[r²SCAN+rVV10] FeOCl-type ZrNCl: m_h* along a = 0.38 m_0, hole effective mass along b = 0.77 m_0, hole effective mass along the c axis = 46 m_0
[r2SCAN] Bi4Ge3O12 (I-43d, #220): mean atomic volume = 15.5 Å3/atom [lab value: volume = 15.22 Å³/atom (diffraction)]
[PBEsol] Cd2MgHg2ZnS6 (Cm, #8), biaxially strained by -3% in the (001) plane, cell otherwise fixed: lowest optical-branch frequency at the BZ center (negative for an imaginary mode) = 14.06 cm-1
[r²SCAN+rVV10 shifted to the HSE06 gap] C2HK5N4 (P4/ncc): refractive index at 589 nm (E ⊥ c) = 1.62, index of refraction along c at a wavelength of 589 nm = 1.86